Calculated properties

According to r²SCAN, Sr2Nb2O7 (space group No. 36) (-2.4% uniaxial strain along [001]) has an atomic volume of 13.8 Å³ per atom. Experimentally, unstrained Sr2Nb2O7 (Cmc21) has a volume of 13.58 Å³/atom (diffraction).
At the r2SCAN+DMFT at 600 K with a fixed double counting, paramagnetic level, Ti4TaC4 (space group I4/m) shows a paramagnetic DMFT band gap of 0.0 eV, a correlation-induced mass enhancement calculated with DMFT of 1.07, a Sommerfeld parameter γ per f.u. in dynamical mean-field theory (DMFT) of 8.8 mJ/(mol K²), a highest DMFT-calculated instantaneous local moment along the quantization axis of 1.50 Bohr magnetons and a largest persistent on-site moment along one axis in the paramagnetic DMFT solution of 0.00 Bohr magnetons.
According to r2SCAN+U+rVV10, Sr4Mn3O8Cl2 (space group No. 139) (at 300 K) has a median MFP of heat-carrying phonons of 19 nm, a median group velocity of heat-carrying phonons of 3.1 km s⁻¹ and a median lifetime of the phonons responsible for heat conduction of 6.5 ps.
At the PBEsol level, NbMo3 (space group No. 225) shows a smallest principal value of the phonon-limited resistivity tensor at room temperature of 5.60 micro-ohm cm, an electrical resistivity anisotropy ratio (max/min) of 1.00, a phonon contribution to the electrical resistivity at 77 K (Ziman formula) of 0.57 micro-ohm cm, a temperature coefficient of the phonon-limited resistivity at room temperature of 0.385 % per K, an electron momentum relaxation time at room temperature (Drude model) of 14.6 fs and a ħω_p (PBEsol) of 7.74 eV.
At the HSE06 level, Cs2SrU2O7 (space group No. 139) shows a computed E_g (direct) of 3.77 eV.
At the PBEsol level, Sr2TiNbO6 (space group No. 87) shows a DOS near E_F (about ±0.2 eV) of 0.211 states/eV per atom, a G_Hill of 77.65 GPa, an isotropic Young's modulus in the Voigt–Reuss–Hill (VRH) scheme of 203.5 GPa, a single-crystal elastic constant C11 of 291.8 GPa, a single-crystal elastic constant C12 of 111.7 GPa and a single-crystal elastic constant C13 of 112.4 GPa.
At the r2SCAN+rVV10 with HSE06 band edges level, a Rb vacancy defect in Rb2GeS3 (space group No. 12) (site 4i at 0.08 0 0.36, in the growth that favours it most) (remark: further charges may be stable) shows an E_form (E_F at midgap) of 0.71 eV.
At the r²SCAN level, YPd2Al3 (space group No. 191) shows a unit-cell parameter a of 5.361 Å, a length of lattice vector c of 4.205 Å, a ρ_calc of 6.072 g cm⁻³, an avg. NN distance r_NN of 2.691 Å, a shortest Al–neighbor distance in the first coordination shell of 2.611 Å and a longest center-to-vertex distance in the Al coordination polyhedron of 2.681 Å.
According to r2SCAN with HSE06 band edges, an interstitial Li atom in berlinite (AlPO4) (remark: further charges may be stable) has a no. of unpaired electrons for defect charge +1 of 0.00 and a no. of unpaired electrons for defect charge 0 of 1.
At the PET-OMAD-S (machine-learned potential) level, Cd4SSe2Te (space group No. 25) shows a lowest zone-center optical phonon frequency (negative if imaginary) of 30.59 cm-1, an isotropic average of the lattice thermal conductivity tensor at room temperature of 4.105 W m⁻¹ K⁻¹ and a mean phonon thermal conductivity κ_ph at room temperature, excluding phonon-isotope scattering of 4.166 W m⁻¹ K⁻¹.
At the r²SCAN level, Ca2Ni12Cu5 (space group No. 166) shows a net magnetization of 0.31 μB per atom.
According to GFN1-xTB (tight binding), GaIn3N4 (space group No. 31) has an atomic volume of 16.1 Å³ per atom.
According to SevenNet-l3i5 (machine-learned potential), Ru4Al3In9 (space group No. 1) (+2.4% biaxial strain in the (001) plane) has an atomic volume of 22.0 Å³ per atom.
At the r2SCAN+rVV10 level, YScTe6 (space group No. 38) shows a width of the hyperbolic energy window of 1.61 eV, a C* value in CIELAB colour space of 7, a CIELAB L* of 74, an a* (redness/greenness) of 2, a yellowness (b*) of 7 and a minimum principal-axis plasma energy ħω_p,min of 0.61 eV.
According to r²SCAN, NdCuS2 (space group No. 14) has a splitting of the top two valence bands of 0.00 eV.
At the HSE06 + spin-orbit coupling level, the interface of Si1−xGex (x = 0.3125) with Si1−xGex (x = 0.78125) grown on Si(001) shows a conduction-band offset (Si0.21875Ge0.78125 minus Si0.6875Ge0.3125) of 0.185 eV, a valence-band offset (Si0.6875Ge0.3125 minus Si0.21875Ge0.78125) of -0.491 eV, a computed E_g(Si0.6875Ge0.3125) of 0.896 eV and a computed E_g(Si0.21875Ge0.78125) of 0.590 eV.